monoclinic NaCoSi2O6 (C2/c, no. 15) was studied in hybrid DFT (HSE06), where its calculated band gap equals 4.03 eV.
Within hybrid DFT (HSE06), rhombohedral vanadium diiodide (VI2) (R-3m, no. 166) is found to have a calculated band gap of 3.61 eV.
rhombohedral cadmium hafnate (CdHfO3) (R3c, no. 161) was studied in hybrid DFT (HSE06), where its calculated band gap equals 4.05 eV.
orthorhombic silver tetrathiophosphate (Ag3PS4) (Pmn21, no. 31) was studied in hybrid DFT (HSE06), where its calculated band gap equals 2.21 eV. When it is measured, the band gap is 2.43 eV (powder, diffuse reflectance).
Li2AlBS4 (I-4) was studied in DFT-PBE, where its calculated band gap equals 3.14 eV.
Within DFT-PBE, rocksalt magnesium sulphide is found to have a calculated band gap of 2.82 eV.
monoclinic Sc3InB2N6 (C2, no. 5) was studied in hybrid DFT (HSE06), where its calculated band gap equals 1.64 eV.
monoclinic Ca2Co3Ge5 (C2/c, no. 15) was studied in DFT (r2SCAN), where its calculated band gap equals 0.00 eV.
cubic barium tin oxide (Pm-3m, no. 221) was studied in hybrid DFT (HSE06), where its calculated band gap equals 2.51 eV. Experimentally, it has a band gap of 2.99 eV (cubic perovskite, single crystal, 297 K, indirect, optical transmission).
Within DFT (r2SCAN), LaCoGe2Si (I4mm) is found to have a calculated band gap of 0.00 eV.
tetragonal NaLaHg2F8 (I422, no. 97) was studied in hybrid DFT (HSE06), where its calculated band gap equals 4.46 eV.
Within r2SCAN+U, MnUO4 (Imma) is found to have a calculated band gap of 0.90 eV.
Within hybrid DFT (HSE06), tetragonal anhydrous zinc sulfate (ZnSO4) (I-4, no. 82) is found to have a calculated band gap of 6.69 eV.
tetragonal SrGeP2 (I-42d, no. 122) was studied in hybrid DFT (HSE06), where its calculated band gap equals 1.27 eV.
Within HSEsol, tetragonal K2Ag3InTe4 (P42/mcm, no. 132) is found to have a calculated band gap of 1.15 eV.
hexagonal H3SI (P63mc, no. 186) was studied in hybrid DFT (HSE06), where its calculated band gap equals 5.09 eV.